{"formula": "BeS", "sg": "P42/mnm, no. 136", "xc": "BEEF-vdW", "formation energy per atom [eV/atom]": -1.06, "observed": "BeS (zincblende, F-43m): formation enthalpy -56 kcal/mol (298.15 K, solution calorimetry)"}
{"formula": "Co5FeS8", "sg": "F-43m, no. 216", "xc": "r²SCAN", "μ0M [T]": 0.055}
{"formula": "wurtzite BeO", "case": "2 GPa", "xc": "PET-OMat-S+D3(BJ) (machine-learned potential)", "volume [Å³ per atom]": 6.8, "observed": "BeO (P63mc) at ambient pressure: volume 6.90 Å³/atom (diffraction)"}
{"formula": "MoNi2Si3", "sg": "R3m", "xc": "PBEsol", "remark": "doubtful: it relaxed to a cell whose proportions differ from the given one's by over 8%", "DOS near EF (about ±0.4 eV) [states/eV per atom]": 0.478}
{"formula": "HgAsP", "sg": "R3m, no. 160", "xc": "r2SCAN+rVV10", "formation energy per atom [eV/atom]": 0.06}
{"formula": "(010) YTaN2O surface", "sg": "Pmc21, no. 26", "case": "thickness t = 12.2 Å", "xc": "HISS+SOC", "surface IP [eV]": 6.14}
{"formula": "FeMo2S4", "sg": "C2/c, no. 15", "xc": "r2SCAN and HSE06", "highest polar LO phonon frequency [cm⁻¹]": 447}
{"formula": "FeSi2", "sg": "Cmce", "xc": "r²SCAN", "conduction-band density-of-states effective mass [m_e]": 8.9, "300 K effective density of conduction-band states NC [cm^-3]": 6.7e+20, "gap to the next-higher conduction band [eV]": 0.00, "hole effective mass mh* [m_e]": 0.40, "m*_DOS,h [m_e]": 0.36, "effective valence band density of states (300 K) [cm^-3]": 5.5e+18, "observed": "hole mass 0.9 m_e (multi-band fit to Udono's measured conductivity)"}